Simulation summary

r²SCAN run on CaMgAl₃ in I-4m2, No. 119 finished: bulk modulus B = 54 GPa
PBEsol run on SrLa₅Au₆(100) in Cmmm, No. 65, 7.9 Å film finished: surface energy per unit area = 0.8 J/m²
HSE06+D3(BJ) run on C₆H₅FN₂ in P-1, No. 2, at 1.5 GPa finished: theoretical Eg (direct) = 4.505 eV
r²SCAN run on a-SbSe (atomic ratio Sb:Se = 51:49) (remark: a learned potential made the glass) finished: εs = 35.110
r²SCAN run on Ba₃Sn₃Bi₄ in R3m, No. 160 finished: D_calc = 5.96 g cm⁻³, E_compound − E_competing phases = 191 meV atom⁻¹, E_coh = 3.00 eV/atom
r²SCAN run on Ba₂CoPtN in P4/mmm, No. 123, on the lattice of Ca2CoPtN finished: ΘD (elastic) = 259.6 K
r²SCAN run on sodium aurate (NaAuO₂) in Cmcm, No. 63 finished: D_calc = 7.17 g cm⁻³, E_compound − E_competing phases = 52 meV atom⁻¹, E_coh = 3.37 eV/atom
r2SCAN+U run on LiMg₂NiO₄ in C2/m, No. 12 finished: D_calc = 4.18 g cm⁻³, E_compound − E_competing phases = 1 meV atom⁻¹
a dielectric-dependent hybrid + SOC run on KNbO3/NaTaO3 on SrTiO3(001) finished: band offset VBM(KNbO₃) − VBM(NaTaO₃) = 0.339 eV, theoretical Eg(KNbO₃) = 2.983 eV, theoretical Eg(NaTaO₃) = 4.452 eV
HSE06 run on Li3Ga5N6 in Cm finished: theoretical minimum direct band gap = 2.84 eV, D_calc = 5.14 g cm⁻³
r2SCAN+rVV10 run on C₈H₁₄CdCl₂N₆O₂ in P-1, No. 2 finished: 2p-projected electron count per N site in the occupied bands = 3.7, VBM-referenced center of mass of the occupied N 2p partial DOS = -4.67 eV, 1s-projected electron count per H site in the occupied bands = 0.6, VBM-referenced center of mass of the occupied H 1s partial DOS = -5.62 eV, 3p-projected electron count per Cl site in the occupied bands = 5.7, VBM-referenced center of mass of the occupied Cl 3p partial DOS = -1.10 eV
r2SCAN+rVV10 run on PdAsS in P2₁3, No. 198 finished: mean atomic volume = 18 Å^3/atom; vs experiment: volume = 17.56 Å³/atom (diffraction)
r2SCAN+rVV10 run on GaSbHBr in P3m1, No. 156 finished: mean atomic volume = 27 Å^3/atom
r²SCAN run on YZnSn in P6₃/mmc, No. 194, Pb(Sn) center, 1 in 12 finished: length of lattice vector a = 4.458 Å, c-axis lattice parameter = 16.19 Å, average distance from the dopant site to its 3 nearest neighbors = 2.734 Å, relative change in mean atomic volume = 0.320 %
r²SCAN run on AlGe₂As in Pmm2, No. 25 finished: shear modulus G = 49 GPa, modulus of elasticity in tension = 120 GPa
r2SCAN+rVV10 shifted to the HSE06 gap run on C₇H₁₂O₁₀PbS in P-1, No. 2 finished: n∞ = 1.76, ion-clamped dielectric constant = 3.11, refractive index n (λ = 589 nm) = 1.80, long-wavelength birefringence = 0.287, Δn(589 nm) = 0.333, V-number = 24
r²SCAN run on MgGeP2 in I-42d (remark: signs depend on the cell's orientation) finished: 63 component of the linear electro-optic tensor r = -3.11 pm/V, 41 component of the linear electro-optic tensor r = -3.05 pm/V
r2SCAN with HSE06 band edges run on Cu₃In₂GaSe₆ in C2, No. 5, Ni(Cu) center, site 4c at 0.17 0.5 0.33 finished: number of unpaired electrons in the +1 charge state = 2, number of unpaired electrons in the 0 charge state = 1
r2SCAN+rVV10 run on NaCl-type gadolinium monotelluride finished: real part of the dielectric constant at a wavelength of 633 nm = -3.0, imaginary relative permittivity (2nk) at 633 nm = 3.5
r²SCAN run on Ag₂InBSe₄ in I-4, No. 82 finished: lowest Γ-point phonon frequency excluding acoustic modes (imaginary reported as negative) = 18.64 cm^-1, mean κ_lat (T = 300 K) = 0.625 W/m-K, κL along the c axis at 300 K = 0.542 W/m-K, average lattice thermal conductivity of the isotopically pure crystal at 300 K = 0.630 W/m-K
r²SCAN run on CaSc3Ru2 in P4/mmm finished: interband imaginary permittivity ε″ at 0.5 eV = 50, interband imaginary permittivity ε″ at 0.75 eV = 31, interband imaginary permittivity ε″ at 1 eV = 23, interband imaginary permittivity ε″ at 1.25 eV = 25, interband imaginary permittivity ε″ at 1.5 eV = 20, interband imaginary permittivity ε″ at 2 eV = 14
r2SCAN+rVV10 with HSE06 band edges run on Ba₅Se₄S in Immm, No. 71, V(S) center (remark: further charges may be stable) finished: ZPL position for hole capture by a center of charge +1 = 1.56 eV, average phonon energy ⟨ħω⟩ for hole trapping at a defect of charge +1 = 15 meV
r2SCAN+rVV10 run on CdGaSbSe in R3m finished: theoretical spin-orbit-corrected direct band-gap energy = 0.41 eV
r2SCAN+rVV10 run on Tl₄YCl₇ in C2/m, No. 12 finished: DOS effective mass md* of the conduction band = 0.91 m_e, electron effective density of states (Nc) at 300 K = 2.2e+19 cm⁻³, energy of the next conduction band above the lowest one = 0.18 eV, effective mass of holes = 1.6 m_e, mdh* = 2.6 m_e, effective density of states at the valence band edge at 300 K = 1.1e+20 cm⁻³
r2SCAN+rVV10 run on Fr2PaCl6 in P-3m1 finished: depth of the opposite-spin VBM below the overall VBM = 3.16 eV, spin splitting between the conduction band edges = 0.40 eV
HSE06 + SOC run on CuBS₂ in P2₁, No. 4, CB electrons finished: thermopower S with 1e+18 carriers/cm³ at 900 K = -727 uV/K, thermopower S with 1e+19 carriers/cm³ at 900 K = -529 uV/K, thermopower S with 1e+20 carriers/cm³ at 900 K = -331 uV/K, thermopower S with 1e+21 carriers/cm³ at 900 K = -140 uV/K
PBEsol+DMFT run on TiTa₃ in Immm, No. 71, at 8 GPa finished: maximum PM-phase persistent d-shell moment = 0.206 μB, max. instantaneous d moment = 1.620 μB, quasiparticle mass renormalisation = 1.056
HSE06 run on PtPd₂Al(101) in I4/mcm, No. 140, 4.4 Å film finished: work function φ = 5.1 eV
r2SCAN+rVV10 run on Sr₆RhPt in Amm2, No. 38 (remark: metallic, and in good metals electrons carry most of the heat) finished: K/G = 1.82, longitudinal wave velocity = 2.86 km s⁻¹, transverse wave speed cT = 1.61 km s⁻¹, average sound speed v_avg = 1.79 km s⁻¹, ΘD = 160 K, minimum phonon thermal conductivity = 0.30 W/m-K
HSE06 run on Ga₄GeSb₂Te in I-42m, No. 121, B(Ge) center finished: (0/-) defect level above the top of the valence band = 0.01 eV, (0/-) defect level below the bottom of the conduction band = 0.90 eV
r2SCAN+rVV10 run on C2/c PrNbO4(22-1) on F-43m AlAs(111)A finished: work of separation W_sep = 1.55 J/m², shortest nearest-neighbor distance across the interface = 1.74 Å, interface dipole potential step ΔV = -0.443 eV
r²SCAN run on BaIn2Sn3 in P6/mmm finished: resistivity–mean free path product along the worst axis = 15.6 ×10⁻¹⁶ Ω m²